r2SCAN+rVV10 with HSE06 band edges gives N on O's site in C10H10Na2O8S2 [P21/c] (site 4e at 0.18 0.61 0.84) a unpaired electrons (charge +1) of 0.00, a unpaired electrons (charge 0) of 1 and a unpaired electrons (charge -1) of 0.00. DFT (r2SCAN) predicts that CdZnTeSe [Cc] has a powder d of 36.5 pm/V, a largest d with pump and harmonic polarised alike of 56.0 pm/V and a Miller ratio of 0.155 pm/V. MACE-MPA-0 (machine-learned potential) gives AgAuYCa [No. 216] a lowest optical phonon at the zone centre (negative if imaginary) of 48.36 cm⁻¹. r2SCAN+rVV10 gives ordered SnSe1.5S0.5 [No. 6] a computed least direct gap with spin-orbit coupling of 1.08 eV. Experiment gives CrTe3 (P21/c) a band gap of 0.9 eV (monolayer, film, approximate, MBE-grown). hybrid DFT (HSE06) gives chromium tritelluride (CrTe3) [No. 2] a computed least direct gap of 0.25 eV. DFT (r2SCAN) predicts that Y4Pt3Zn [Pmm2] has a permittivity at 633 nm (ε1) of -4.4 and a permittivity at 633 nm (ε2) of 9.3. DFT (r2SCAN) predicts that CuAu-ordered copper indium sulfide [No. 115] has a lowest optical phonon at the zone centre (negative if imaginary) of 66.31 cm⁻¹. hybrid DFT (HSE06) gives Co8B3C [No. 89] (remark: doubtful: it relaxed to a cell whose proportions differ from the given one's by over 8%) a volume of 9 Å³/atom. DFT (r2SCAN) predicts that InAuHf4 [No. 123] has an electrons per atom (filled shells, In 5p) of 2.4 and a band centre from the Fermi level (filled shells, In 5p) of -2.86 eV. RPA@r2SCAN gives PbB2O3F2 [No. 157] a formation energy of -2.6 eV/atom. hybrid DFT (HSE06) gives H on O's site in amorphous HfAl2O5 (mean over sites) (remark: this method missed its lab check; a learned potential made the glass; only 2 of 6 sites gave a value) a vertical level above valence band (charge -1 to 0) of 2.41 eV and a vertical level below conduction band (charge -1 to 0) of 3.22 eV. DFT (r2SCAN) gives Hg3PF6 [No. 162] a nearest neighbours (P–F) of 1.62 Å and a nearest neighbours (Hg–Hg) of 2.95 Å. DFT (r2SCAN) predicts that La2Ru3Ga5 [Ibam] has a mean Bader basin volume (La) of 21.1 Å³, a mean Bader basin volume (Ru) of 21.0 Å³ and a mean Bader basin volume (Ga) of 16.8 Å³. DFT (r2SCAN) predicts that a small hole polaron in indium disilicate (In2Si2O7) [No. 12] has a trapping energy of 0.91 eV, a level above valence band of 2.24 eV, a distortion energy of 1.33 eV and a hopping barrier of 0.40 eV. hybrid DFT (HSE06) gives interstitial Sc in Sc11Nb3O24 [P1] (remark: further charges may be stable) a transition level above valence band (+3/+2) of 3.38 eV and a transition level below conduction band (+3/+2) of 1.14 eV. DFT (PBEsol) predicts that Sn2Ag4S2Te3Se [No. 1] has a transverse speed of sound in a polycrystal of 1.490 km/s and an elastic Debye temperature of 164.5 K. DFT (r2SCAN) gives VLi5P3 [No. 44] a volume of 16 Å³/atom. Experimentally, CuGaTe2 (I-42d) has a hole mass of 0.65 m_e (powder, doped, 300 K, density-of-states mass from measured Seebeck and Hall data). DFT (r2SCAN) predicts that chalcopyrite copper gallium telluride has an electron mass in the lightest direction of 0.09 mₑ, an electron mass in the heaviest direction of 0.09 mₑ, an electrons' distance to the next band at their edge of 0.81 eV, an electrons' least distance to the next band, among the states near their edge of 0.70 eV, a distance from the electrons' edge to the other spin's of 0.00 eV and a hole mass in the lightest direction of 0.44 mₑ. r2SCAN + SOC gives Sn4IrLi [No. 140] (remark: The undoped crystal's own electrons and holes change the coefficient by 10 μV/K or more up to 10²¹ per cm³ at 300 K, up to 10²¹ at 600 K and up to 10²¹ at 900 K, and the second set's often at heavier doping and lower temperature too. Those values, of which some even have their sign reversed, hang on the overlap, and on giving electrons and holes the same relaxation time. HSE06 gives these bands no gap) a undoped conductivity over relaxation time (a, 300 K) of 61 ×10¹⁸ per Ω m s, a undoped conductivity over relaxation time (a, 600 K) of 65 ×10¹⁸ per Ω m s, a undoped conductivity over relaxation time (a, 900 K) of 70 ×10¹⁸ per Ω m s, a undoped conductivity over relaxation time (c, 300 K) of 220 ×10¹⁸ per Ω m s, a undoped conductivity over relaxation time (c, 600 K) of 270 ×10¹⁸ per Ω m s and a undoped conductivity over relaxation time (c, 900 K) of 310 ×10¹⁸ per Ω m s. r2SCAN+rVV10 predicts that γ-chlorpropamide (C10H13ClN2O3S) has a computed least direct gap of 4.01 eV. r2SCAN+rVV10 predicts that the AgInSe2(101)/AgAlTe2(101) heterojunction, coincidence cell 2 (remark: not checked against measurements) has a valence offset (film less substrate) of -0.31 eV and a conduction offset (film less substrate) of -1.55 eV. hybrid DFT (HSE06) gives GaAg2BO4 [No. 82] (+1.5% (001) biaxial strain, out-of-plane dimension fixed) a computed smallest direct gap of 2.409 eV, an energy relative to the unstrained cell of 4.952 meV/atom and a mean in-plane stress, positive in tension of 4.510 GPa. DFT (r2SCAN) gives Ni6La6P17 [No. 217] a resistivity at 300 K of 91 μΩ cm. Measurements on CdS (P63mc) find a band gap of 2.5 eV. HSE06, changed by as much as spin-orbit coupling changes the semilocal one predicts that wurtzite cadmium sulfide [No. 186] (r2SCAN+rVV10 optimized structure) has a computed band gap of 2.2 eV.